Formula & Symmetry & Case & Theory & Remark & Result & observed \\
\hline
Rh2SnTe2 & No. 194 & - & r²SCAN+rVV10 & - & ρ_calc 8.75 g/cm^3; atomization energy per atom 4.44 eV per atom; DOS at EF 0.46 per eV per atom & - \\
alpha-bismuth monoiodide & No. 12 & gap: HSE06, wavelength: 589, thickness: 500 & r²SCAN+D4 with independent particles and HSE06's gap, at 589 nm & - & refractive index at 589 nm 3.72; optical birefringence at 589 nm 0.286 & - \\
Li2PrMg3Bi4 & P-3m1 & - & r2SCAN & - & ρ_calc 6.26 g/cm^3; E_compound − E_competing phases 87 meV/atom; DOS at EF 0.32 per eV per atom & - \\
K2O & P-62m & - & r2SCAN & - & ρ_calc 2.68 g/cm^3; atomization energy per atom 2.64 eV per atom & K2O (Fm-3m): cohesive energy = 789 kJ/mol (atomization enthalpy from thermochemical formation enthalpies); K2O (cubic, Fm-3m): density = 2.35 g/cm³ (298 K) \\
LiTl2CoCl6 & No. 225 & - & HSE06 & - & calculated smallest direct gap 2.37 eV & - \\
Na2HgO2 & No. 139 & - & HSE06 & - & calculated band gap 2.90 eV & - \\
zinc-blende gallium arsenide & - & (001) biaxial strain, ε = +2.4% & PBEsol & - & bulk modulus 61 GPa & unstrained GaAs (F-43m): bulk modulus = 74.7 GPa \\
Hf2VCN2 & No. 156 & - & PET-MAD-S 1.6 (machine-learned potential) & without LO-TO splitting & highest Γ-point phonon frequency 642 cm⁻¹ & - \\
wurtzite cadmium selenide & - & - & PBE+D4 & - & calculated lowest direct bandgap 0.592 eV & band gap = 1.74 eV (hexagonal) \\
KLaSe4 & No. 125 & - & PBE & - & ρ_calc 4.60 g/cm^3; E_compound − E_competing phases 4 meV/atom; atomization energy per atom 3.82 eV per atom & - \\
Ti4FeRe3 & No. 229 & - & PET-OMAD-S (machine-learned potential) & - & atomic volume 14.2 Å³/atom & - \\
alpha-tin & - & (001) biaxial strain, ε = -3% & PBE & - & electronic density of states near the Fermi level (within about 0.2 eV) 0.062 states/eV per atom & - \\
rock-salt magnesium oxide & - & at 6 GPa & PBE+D3(BJ) & - & atomic volume 8.9 Å³/atom & MgO (Fm-3m) at ambient pressure: volume = 9.34 Å³/atom (diffraction) \\
Cs2SeBr2Cl4 & No. 139 & - & DD-r²SCANH with spin-orbit coupling & - & calculated band gap 3.53 eV & - \\
CaSn(OH)6 & R3 & - & r²SCAN+rVV10 & - & ρ_calc 3.26 g/cm^3; E_compound − E_competing phases 29 meV/atom; atomization energy per atom 4.23 eV per atom & CaSn(OH)6 (burtite, Pn-3): density = 3.22 g/cm³ (X-ray density) \\
W2MoS5Se & Cm & sheet, 1 layer & PET-MAD-S 1.6+D3(BJ) (machine-learned potential) & - & energy of cleavage 0.48 J/m^2 & - \\
Na2LiBi3S6 & No. 12 & - & PBE & - & formation energy -0.75 eV per atom & - \\
strontium gallate (SrGa2O4) & No. 82 & - & HSE06 & - & atomic volume 15.3 Å³/atom & SrGa2O4 (P21/c): volume = 14.42 Å³/atom (diffraction) \\
K2MgBr4 & No. 139 & - & r2SCAN & - & atomic volume 32.5 Å³/atom & - \\
rutile SnO2 & P42/mnm & - & r²SCAN+rVV10 with independent particles and HSE06's gap, where absorption reaches 1 per μm & 0.79 eV above the gap & photon energy at α = 1 × 10⁴ cm⁻¹ 3.70 eV & - \\
ordered K1.25Na0.75S & No. 215 & - & r²SCAN+D4 & doubtful & directionally averaged hole effective mass (harmonic mean) 4.659 m_e & - \\
perovskite KZnF3 & Pm-3m & - & LDA & - & Poisson's ratio (Hill) 0.315; polycrystalline longitudinal sound velocity 5.968 km s⁻¹; transverse wave speed cT in a polycrystalline solid 3.105 km s⁻¹; Debye temperature (elastic) 444.2 K & Poisson's ratio = 0.289 (perovskite, 295 K, Hill average of measured single-crystal constants, ultrasonic pulse), longitudinal speed of sound = 5.733 km/s (cubic perovskite, 295 K, isotropic Hill average of measured single-crystal elastic constants, ultrasonic pulse), transverse speed of sound = 3.121 km/s (perovskite, 295 K, Hill average of measured single-crystal constants, ultrasonic pulse), Debye temperature = 437.3 K (cubic perovskite, 295 K, from elastic constants, from Hill-average sound velocities, ultrasonic pulse) \\
GaBP2 & No. 115 & at 4.5 GPa & PET-OMat-S (machine-learned potential) & - & atomic volume 15.3 Å³/atom & - \\
ordered Cd0.25Hg0.75Se & No. 215 & - & LDA & - & ΔE_mix vs. F-43m HgSe and F-43m CdSe 3.145 meV/atom & - \\
lead(II) fluoride (PbF2) & No. 225 & at 10 GPa & PET-OMAD-S (machine-learned potential) & - & bulk modulus 120 GPa & PbF2 (cubic, Fm-3m) at ambient pressure: bulk modulus = 61.1 GPa (300 K) \\
alpha-scandium & - & at 3 GPa & r2SCAN & - & ρλ figure of merit for basal-plane transport 14.32 10⁻¹⁶ Ω m²; ρ0λ along c 5.002 10⁻¹⁶ Ω m² & - \\
rhombohedral gallium fluoride & - & gap: HSE06, wavelength: 589, thickness: 500 & r²SCAN with independent particles and HSE06's gap, at 589 nm & - & real part of the refractive index at 589 nm (provided the direct gap exceeds the photon energy) 1.46; birefringence Δn at 589 nm for a photon energy below the direct gap 0.001 & - \\
YCu & No. 221 & - & PBEsol & - & total magnetic moment per atom 0.00 μ_B/atom & - \\
rhombohedral aluminum carbide & No. 166 & at 4 GPa & PBEsol & - & bulk modulus 181 GPa & Al4C3 (R-3m) at ambient pressure: bulk modulus = 233 GPa \\
TlCrF3 & No. 140 & - & r2SCAN & - & maximum magnetic moment on an individual atom 3.06 μ_B; net magnetization 0.00 T; ferromagnetic stabilization energy relative to the lowest competing magnetic order -7 meV per magnetic atom & - \\
RbBeAs & C2/m & - & PBEsol, harmonic & - & minimum PBEsol ω_opt at Γ (< 0 if imaginary) 46 cm⁻¹; ω_max(Γ) (PBEsol, no NAC) 640 cm⁻¹; lowest phonon frequency at cell-doubling q-points (PBEsol, negative if imaginary) 22 cm⁻¹; most negative phonon frequency (PBEsol, 0 if no imaginary modes) 0 cm⁻¹; highest phonon frequency calculated with PBEsol 660 cm⁻¹; average phonon wavenumber in GGA-PBEsol 219 cm⁻¹ & - \\
RbKNa2Br4 & No. 166 & - & r²SCAN+rVV10 & - & phonon-screened binding energy Eb of the lowest-energy exciton 0.4237 eV; ground-state exciton radius with lattice screening 4.7 angstrom; relative lowering of the ground-state exciton binding energy by lattice polarization 30 %; phonon energy at which the cumulative ionic screening reaches 90% of its total 23 meV & - \\